Calculated properties

compound, symmetry, case, experiment, theory, result
cubic cadmium difluoride (CdF2), -, at 2.5 GPa, "CdF2 (Fm-3m) at ambient pressure: linear thermal expansion coefficient 21.3 10⁻⁶/K (295 K, X-ray diffraction), standard entropy 77.4 J/(mol K) (single crystal, 298 K); CdF2 (fluorite, Fm-3m) at ambient pressure: Grüneisen parameter 2.446 (295 K), heat capacity 66.99 J/(mol K) (295 K)", GGA-PBEsol, lowest optical phonon at the zone centre (negative if imaginary) 237.8 cm⁻¹; mean linear thermal expansion coefficient at 300 K 15.40 10⁻⁶/K; mean Grüneisen parameter at 300 K 1.960; heat capacity at constant pressure at 300 K 68.43 J/(mol K); entropy at 298.15 K 80.43 J/(mol K)
orthorhombic manganese aluminum boride (Mn4AlB4), "Immm, No. 71", -, -, "a learned potential, quasi-harmonic to first order, at constant pressure, on a structure that the potential relaxed and DFT didn't", heat capacity at constant pressure at 300 K by a learned potential 162.0 J/(mol K)